Q: What does GGA-PBEsol give for Al₄NP₃ (Amm2)?
A: The average volume per atom is 17.5 Å³ per atom.

Q: What does r2SCAN meta-GGA give for the cobalt tin phosphide Co₂SnP (Pmmn)?
A: The average volume per atom is 13.8 Å³ per atom.

Q: What does r2SCAN meta-GGA give for Rb₂B₂Se₇ (C2/c)?
A: The average volume per atom is 28.9 Å³ per atom.
Measurements on Rb2B2Se7 (C2/c) find a volume of 27.76 Å³/atom (diffraction).

Task: estimate the r2SCAN meta-GGA result for B₃AlSb₄ (Pm).
Answer: average volume per atom 20.8 Å³ per atom